Values from experiment

H15C4N3Cl2 (Pnma, 96 atoms per cell, 100 K, diffraction) by measurement -> unit cell volume 909 Å³, or 9.47 Å³ per atom
Zr (β, bcc, Im-3m, 2 atoms per cell, high-temperature phase) by measurement -> unit cell volume 47.05 Å³, or 23.52 Å³ per atom
C6H4Br5Mo2S4 (R-3, hexagonal axes, 189 atoms per cell, 100 K, diffraction) by measurement -> unit cell volume 3610 Å³, or 19.10 Å³ per atom
RbYbSe2 (R-3m, hexagonal axes, Z = 3, single crystal, 200 K, single-crystal X-ray diffraction) by measurement -> unit cell volume 350.4 Å³, or 29.20 Å³ per atom
Li9S3N (Pm-3m, 13 atoms per cell) by measurement -> unit cell volume 167.7 Å³, or 12.90 Å³ per atom
Cs2Mo12Se14 (R-3, hexagonal axes, Z = 3) by measurement -> unit cell volume 1984 Å³, or 23.62 Å³ per atom
K2Au3 (Immm, Z = 2, diffraction) by measurement -> unit cell volume 270.4 Å³, or 27.04 Å³ per atom
TiH2 (cubic, Fm-3m, 12 atoms per cell, 300 K) by measurement -> unit cell volume 89.61 Å³, or 7.47 Å³ per atom